Measurements on Pt2Si (I4/mmm) find a volume of 15.49 Å³/atom (diffraction).
Q: What does HSE06 give for alpha-Pt<sub>2</sub>Si?
A: The V/N is 15.3 Å3/atom.

Task: estimate the r2SCAN+D3(BJ) result for AgCN (R3m, no. 160) (under biaxial strain of +0.5% in the (11-20) plane) (remark: doubtful: it relaxed to a cell whose proportions differ from the given one's by over 8%).
Answer: V/N 16.9 Å3/atom

Task: estimate the GFN1-xTB (tight binding) result for In<sub>4</sub>P<sub>2</sub>AsSb (P-42m, no. 111).
Answer: V/N 28.7 Å3/atom

In experiments on ZnTe (F-43m), the volume is 28.22 Å³/atom (diffraction).
Q: What does r2SCAN give for ZnTe (P6<sub>3</sub>mc, no. 186) (P63mc starting geometry (form 1))?
A: The V/N is 28.6 Å3/atom.

Q: What does PBEsol give for BaAg2HfSe3S (P1)?
A: The V/N is 26.3 Å3/atom.

Task: estimate the r2SCAN result for InLuSe<sub>2</sub> (R3m, no. 160) (under biaxial strain of -1% in the (0001) plane).
Answer: V/N 27.2 Å3/atom

Q: What does r2SCAN+U give for CsZnMnF6 (Imma)?
A: The V/N is 15.7 Å3/atom.

Task: estimate the r2SCAN result for WInN<sub>3</sub> (I2<sub>1</sub>2<sub>1</sub>2<sub>1</sub>, no. 24).
Answer: V/N 13.1 Å3/atom

Task: estimate the LDA result for In<sub>2</sub>PAs (P2<sub>1</sub>/m, no. 11).
Answer: V/N 26.1 Å3/atom

Q: What does PET-MAD-S 1.6 (machine-learned potential) give for SrTa2V2O11 (Cm)?
A: The V/N is 14.8 Å3/atom.

Task: estimate the PBEsol result for Y<sub>2</sub>LaO<sub>4</sub>I (P4/mmm, no. 123).
Answer: V/N 18.5 Å3/atom

Q: What does r2SCAN give for Mg4CuAu2Ge (C2/m)?
A: The V/N is 17.1 Å3/atom.

Task: estimate the r2SCAN result for Ca3LaMg2 (Pmc21).
Answer: V/N 34.9 Å3/atom

Q: What does r2SCAN give for Pd<sub>5</sub>YP (P4/mmm, no. 123)?
A: The V/N is 16.2 Å3/atom.

Task: estimate the PET-OMat-S (machine-learned potential) result for Ni<sub>5</sub>Co<sub>4</sub>Mo<sub>3</sub> (P4/mmm, no. 123) (-1.5% strain applied along the [110] axis).
Answer: V/N 11.7 Å3/atom

Task: estimate the r2SCAN result for Pb3FeNb2O9 (P-3m1).
Answer: V/N 13.1 Å3/atom